Simulation summary

We ran HSE06 on trigonal O₂SeTm₂ (P3̄m1) (remark: 4f levels left out) and found that its theoretical lowest direct bandgap is 3.18 eV.
When monoclinic Ca₅N₆Si₂ (C2/m) is calculated with r2SCAN, the theoretical lowest direct bandgap is 2.65 eV.
When Rb2PtH6 (Fm-3m) is calculated with HSE06, the theoretical lowest direct bandgap is 5.05 eV.
When tetragonal Ba₂F₆Mg (I4/mmm) is calculated with r2SCAN0, the theoretical lowest direct bandgap is 10.26 eV, the calculated density is 5.22 g/cm^3 and the decomposition energy (negative if stable) is 9 meV/atom.
We ran r2SCAN+rVV10 on RbF3 (I4/mcm) and found that its theoretical lowest direct bandgap is 3.01 eV.
We ran HSE06 on monoclinic AcAgPo₂ (P2₁/c) and found that its theoretical lowest direct bandgap is 0.76 eV.
We ran HSE06 on hexagonal CsF₃Pd (P6₃/mmc) and found that its theoretical lowest direct bandgap is 3.80 eV and its calculated density is 5.50 g/cm^3.
When NaSnP (P63mc) is calculated with HSE06, the theoretical lowest direct bandgap is 1.70 eV.
We ran HSE06 on trigonal CaMg₅P₄ (P3̄m1) and found that its theoretical lowest direct bandgap is 2.79 eV, its calculated density is 2.32 g/cm^3 and its decomposition energy (negative if stable) is 18 meV/atom.
When tetragonal AlO₅PmSr₂ (P4mm) is calculated with HSE06 (remark: 4f levels left out), the theoretical lowest direct bandgap is 4.93 eV.
When monoclinic C₄O₄Sr (C2/c) is calculated with r2SCAN, the theoretical lowest direct bandgap is 3.16 eV.
We ran HSE06 on CaMgRhH5 (P42mc) and found that its theoretical lowest direct bandgap is 1.63 eV.
When orthorhombic AcNbO₄ (Cmc2₁) is calculated with HSE06, the theoretical lowest direct bandgap is 4.32 eV.
We ran HSEsol on tetragonal AsMgNa (P4/nmm) and found that its theoretical lowest direct bandgap is 1.78 eV, its calculated density is 3.00 g/cm^3 and its decomposition energy (negative if stable) is -97 meV/atom.
When monoclinic Cl₇LaSr₂ (P2₁/m) is calculated with HSE06, the theoretical lowest direct bandgap is 6.11 eV.
We ran HSE06 on wurtzite ILi and found that its theoretical lowest direct bandgap is 5.40 eV, its calculated density is 3.37 g/cm^3 and its decomposition energy (negative if stable) is -936 meV/atom. Measurements on ILi (Fm-3m) find a density of 4.061 g/cm³ (single crystal, 298 K). Measurements on ILi (P63mc) find an optical gap of 6.12 eV (film, exciton spectrum).
When trigonal La₂O₂Se (P3̄m1) is calculated with r2SCAN+rVV10, the theoretical lowest direct bandgap is 2.87 eV.
When hexagonal AsO₃Tl₃ (P6₃) is calculated with HSE06, the theoretical lowest direct bandgap is 2.73 eV and the calculated density is 6.74 g/cm^3.
When triclinic Au₂F₁₅Sc₃ (P1̄) is calculated with r2SCAN+rVV10, the theoretical lowest direct bandgap is 2.75 eV.
We ran HSEsol on orthorhombic AgBr₃Rb₂ (Pnma) and found that its theoretical lowest direct bandgap is 3.89 eV, its calculated density is 4.22 g/cm^3 and its decomposition energy (negative if stable) is -21 meV/atom.
We ran r2SCAN+rVV10 on cubic H₆IrLiRb₂ (Fm3̄m) and found that its theoretical lowest direct bandgap is 2.66 eV.
We ran HSE06 on Hf5Sn2Te4S8 (C2/m) and found that its theoretical lowest direct bandgap is 0.53 eV.
When orthorhombic Cs₂MoO₆Se (Pnma) is calculated with r2SCAN+U, the theoretical lowest direct bandgap is 4.12 eV.
We ran HSE06 on tetragonal BeMgTe₂ (I4̄2d) and found that its theoretical lowest direct bandgap is 2.86 eV, its theoretical E_gap with SO coupling is 2.58 eV, its calculated density is 4.36 g/cm^3 and its decomposition energy (negative if stable) is 39 meV/atom.
We ran r2SCAN on Tb2HfN2S2 (Cmce) (remark: 4f levels left out) and found that its theoretical lowest direct bandgap is 1.55 eV.
We ran HSE06 on γ-GaSe (R3m) and found that its theoretical lowest direct bandgap is 1.65 eV. Measurements on it find a band gap of 2.0 eV.
When rhombohedral AlKO₄Ti (R3) is calculated with r2SCANh, the theoretical lowest direct bandgap is 5.89 eV and the calculated density is 2.44 g/cm^3.
When MgSc2S4 (Fd-3m) (no spin) is calculated with PBE, the theoretical lowest direct bandgap is 1.58 eV. In experiments on MgSc2S4 (Fd-3m), the band gap is 3.0 eV (powder, 300 K, optical).
We ran HSE06 on hexagonal Ba₃Ho₄O₉ (P6̄) (remark: 4f levels left out) and found that its theoretical lowest direct bandgap is 4.69 eV.
We ran HSE06+D3 on monoclinic ordered Hg₀.₅Cd₀.₅I₂ (C2/m) and found that its theoretical lowest direct bandgap is 2.04 eV, its theoretical E_gap with SO coupling is 1.64 eV, its calculated density is 6.59 g/cm^3 and its decomposition energy (negative if stable) is 27 meV/atom.
We ran r2SCAN on monoclinic CsO₈P₂Ta (C2/m) and found that its theoretical lowest direct bandgap is 4.06 eV.
When tetragonal Ag₂Cs₂F₉ (I4/m) is calculated with r2SCAN, the theoretical lowest direct bandgap is 1.04 eV.